Task: estimate the r²SCAN+rVV10 result for SrBi2 (Cmcm).
Answer: mean atomic volume 33.3 A^3/atom

Task: estimate the r2SCAN meta-GGA result for Mg13Al16 (I-43m).
Answer: Al–Al nearest-neighbor distance 2.64 Å and minimum magnesium–aluminum bond distance d_min 2.91 Å

Task: estimate the r²SCAN with spin–orbit coupling result for Hg4TeSe2S (I-42m) (remark: The undoped crystal's own electrons and holes change the coefficient by 10 μV/K or more up to 10¹⁹ per cm³ at 300 K, up to 10²⁰ at 600 K and up to 10²⁰ at 900 K, and the second set's often at heavier doping and lower temperature too. Those values, of which some even have their sign reversed, hang on the gap, and on giving electrons and holes the same relaxation time. r2SCAN usually makes a gap too narrow. HSE06 gives these bands a gap of 0.03 eV).
Answer: σaa/τ at zero doping and T = 300 K 0.71 ×10¹⁸ per Ω m s, σaa/τ at zero doping and T = 600 K 2.0 ×10¹⁸ per Ω m s, σaa/τ at zero doping and T = 900 K 3.7 ×10¹⁸ per Ω m s, undoped conductivity σ along lattice vector c divided by scattering time τ at 300 K 0.88 ×10¹⁸ per Ω m s, undoped conductivity σ along lattice vector c divided by scattering time τ at 600 K 2.3 ×10¹⁸ per Ω m s and undoped conductivity σ along lattice vector c divided by scattering time τ at 900 K 4.0 ×10¹⁸ per Ω m s

Q: What does r2SCAN meta-GGA give for amorphous Si20.8Al16.4O55.9N6.9 (remark: a learned potential made the glass)?
A: The formation energy E_f is -2.753 eV/atom.

Q: What does r²SCAN+rVV10 give for cubic InAs(110) with an orthorhombic YF3(010) overlayer?
A: The W_sep is 0.37 J m⁻², the shortest nearest-neighbor distance across the interface is 2.52 Å and the interfacial dipole shift is -0.07 eV.

Q: What does GW (G₀W₀@r²SCAN) give for alpha-oxovanadium(IV) sulfate (P4/n)?
A: The calculated energy gap is 3.55 eV.

Q: What does r2SCAN meta-GGA give for Pd3FeCu2 (P4/mmm)?
A: The density of states N(E) averaged over approximately EF ± 0.2 eV is 0.383 states/eV per atom, the DOS spin polarization near EF is -45.98 % and the max. atomic spin moment ms is 3.489 μ_B.

Task: estimate the r2SCAN meta-GGA result for H on O's site in amorphous SnO2 (mean over sites, Fermi level at the valence band's top, against H2 molecules and O2 molecules) (remark: the same calculation in HSE06 failed its lab check; a learned potential made the glass; only 2 of 6 sites gave a value).
Answer: defect formation energy E_f in the -1 charge state 5.57 eV

Task: estimate the PET-MAD-S 1.6+D3(BJ) (machine-learned potential) result for Be2Zn3Se4Te (Imm2) (remark: without LO-TO splitting).
Answer: highest Γ-point phonon frequency 536 1/cm

Q: What does r2SCAN meta-GGA give for Hf3GeC2 (P63/mmc)?
A: The σ_abs/V for a small spherical nanoparticle in water at λ = 400–700 nm is 16 μm²/μm³ and the σ_abs/V for a small spherical nanoparticle in water at λ = 700–1350 nm is 5.7 μm²/μm³.

Task: estimate the r2SCAN meta-GGA result for CoMnFeS4 (P4_122).
Answer: occupation n_3d per Co atom 7.5, occupied Co 3d band centre relative to EF -2.75 eV, occupation n_3d per Mn atom 5.3, occupied Mn 3d band centre relative to EF -3.50 eV, occupation n_3d per Fe atom 6.2 and occupied Fe 3d band centre relative to EF -4.19 eV

Task: estimate the HSE06 hybrid DFT result for TaWSi2 (Pm) (at the lattice parameters of TaWAl2).
Answer: density of states N(E) averaged over approximately EF ± 0.2 eV 0.514 states/eV per atom and avg. Fermi velocity vF 3.860 10⁵ m/s

Task: estimate the PET-MAD-S 1.6 (machine-learned potential) result for Zn2Si (Fm-3m).
Answer: lowest Γ-point phonon frequency excluding acoustic modes (imaginary reported as negative) 128.8 1/cm

As measured, PbF2 (Fm-3m) has a refractive index of 1.7599 (β, at 643.847 nm, 291.65 K).
Q: What does HSE06+BSE give for beta-plumbous fluoride?
A: The binding energy of the first direct exciton is 0.824 eV and the index of refraction n at a wavelength of 589 nm accounting for electron-hole attraction is 2.019.

Q: What does HSE06 with spin–orbit coupling give for Cd4SeS3 (R3m)?
A: The S_undoped(900 K) with DOS scattering is -900 μV K⁻¹.

Task: estimate the rev-vdW-DF2 result for Sn3MoSe2Te6 (P3m1).
Answer: ΔEf -0.05 eV/atom

Q: What does r²SCAN+rVV10 give for Ag4SnTe5 (I4/m)?
A: The real relative permittivity (n² − k²) at 633 nm is -3.8 and the imaginary relative permittivity (2nk) at 633 nm is 11.

Measurements on Ge (Fd-3m) find a thermal conductivity of 0.599 W/(cm K) (300 K, high-purity).
Task: estimate the r2SCAN meta-GGA result for hexagonal-diamond Ge (P63/mmc) (at 300 K).
Answer: phonon thermal conductivity 50 W/(m·K), isotopically pure lattice thermal conductivity 57 W/(m·K), lattice contribution to the thermal conductivity with 100 nm grains 18 W/(m·K), lattice thermal diffusivity 30 mm²/s, CV/V 1.68 MJ/(m³ K) and specific-heat-weighted anharmonic phonon linewidth in percent of frequency 0.44

Q: What does PBEsol+DMFT at 600 K with a fixed double counting, paramagnetic give for NiPt5In2 (I4/mmm) (double counting: fixed, kelvin: 600)?
A: The energy gap from paramagnetic DMFT is 0.0 eV, the effective mass enhancement from dynamical mean-field theory is 1.80, the electronic specific heat coefficient γ per formula unit from dynamical mean-field theory is 29.9 mJ/(mol K²), the largest dynamically screened local magnetic moment along a single axis in the paramagnetic phase (DMFT) is 0.60 μ_B and the maximum DMFT instantaneous local moment √⟨m_z²⟩ is 1.04 μ_B.

Q: What does r2SCAN meta-GGA give for α-BP3N6?
A: The hole Fröhlich parameter αh is 2.44 and the ⟨ħω_LO⟩ is 124 meV.

Task: estimate the r²SCAN+rVV10 with HSE06 band edges result for a silicon-for-boron substitution in Bi3B5O12 (Pnma) (Wyckoff 4c, x = 0.2, y = 0.25, z = 0.99).
Answer: E_ZPL (hole capture, initial charge 0) 3.70 eV, relaxation energy for hole capture in charge state 0 1.57 eV, mean phonon energy Eph for capture of a hole by the 0 charge state 52 meV, HR factor S, lower limit (h⁺ capture, charge state 0) 30.4, classical barrier ΔEb for non-radiative hole capture in the 0 charge state 0.73 eV and PL band maximum ħω_max for radiative capture of a VBM hole in charge state 0 2.13 eV

Task: estimate the r2SCAN meta-GGA result for Ti5Ga3 (P6_3/mcm).
Answer: minimum titanium–gallium bond distance d_min 2.60 Å and Ti–Ti nearest-neighbor distance 2.65 Å

Task: estimate the HSE06 hybrid DFT result for SrTiGeO5 (C2/c).
Answer: high-frequency dielectric constant ε∞ 3.99, refr. index 2.00, refractive index anisotropy (Δn) 0.185, R (below Eg) 0.111 and clamped-ion polarisability 12.2 Å³ per formula unit

Task: estimate the r2SCAN meta-GGA result for NbPt12Sn3 (P4/mmm).
Answer: occupation n_4d per Nb atom 4.0, occupied Nb 4d band centre relative to EF -4.46 eV, occupation n_5d per Pt atom 9.0, occupied Pt 5d band centre relative to EF -3.91 eV, occupation n_5s per Sn atom 1.4 and occupied Sn 5s band centre relative to EF -8.71 eV

Task: estimate the r2SCAN meta-GGA result for ZrCoAl (Pnma).
Answer: Vzz(Zr) 4.99 ×10²¹ V/m², Zr-site field-gradient asymmetry parameter 0.37, magnitude of the Zr quadrupole coupling constant 21.2 MHz, highest-frequency Zr NQR line 6.21 MHz, Vzz(Co) 5.05 ×10²¹ V/m² and Co-site field-gradient asymmetry parameter 0.97

Task: estimate the r2SCAN meta-GGA result for CuMgCr4Se8 (F-43m) (at 600 kelvin) (remark: metallic, and in good metals electrons carry most of the heat; the lattice part leaves out scattering by electrons, so may be too high).
Answer: phonon thermal conductivity 3.7 W/(m·K), isotopically pure lattice thermal conductivity 3.7 W/(m·K), lattice contribution to the thermal conductivity with 100 nm grains 2.3 W/(m·K), lattice thermal diffusivity 1.9 mm²/s, CV/V 1.94 MJ/(m³ K) and specific-heat-weighted anharmonic phonon linewidth in percent of frequency 2.4

Task: estimate the r2SCAN meta-GGA result for LaRh2GaSb (P4/nmm).
Answer: ⟨q_Bader⟩(La) 1.58 e, ⟨q_Bader⟩(Rh) -0.87 e, ⟨q_Bader⟩(Ga) 0.19 e and ⟨q_Bader⟩(Sb) -0.03 e

Q: What does r²SCAN+rVV10 give for SrCa2PbBr8 (P2/m)?
A: The Vzz(Sr) is 0.90 ×10²¹ V/m², the Sr-site field-gradient asymmetry parameter is 0.86, the magnitude of the Sr quadrupole coupling constant is 6.61 MHz, the highest-frequency Sr NQR line is 1.03 MHz, the Vzz(Ca) is 0.73 ×10²¹ V/m² and the Ca-site field-gradient asymmetry parameter is 0.82.

Experimentally, AgGaSSe (alloy, I-42d) has a band gap of 2.33 eV (nanostructure, UV-vis absorption edge extrapolation).
Q: What does GW (G₀W₀@r²SCAN) give for AgGaSSe (I2_12_12_1)?
A: The calculated energy gap is 1.89 eV.

Task: estimate the r²SCAN shifted to the HSE06 gap result for SrLuSi4N7 (P6_3mc).
Answer: ordinary index no at 589 nm (E ⊥ c) 2.16 and refractive index along the c axis at 589 nm 2.18

Task: estimate the r²SCAN+rVV10 result for zinc aluminum telluride (ZnAl2Te4) (I-4) (at 300 kelvin).
Answer: frequency below which phonons contribute 50% of κL 35 1/cm and frequency below which phonons contribute 90% of κL 75 1/cm

Task: estimate the r2SCAN meta-GGA result for BeZnSeTe (Ima2).
Answer: hole effective mass (harmonic mean over directions) 0.304 m_e and energy relative to the Pmm2 ordering 2.601 meV atom⁻¹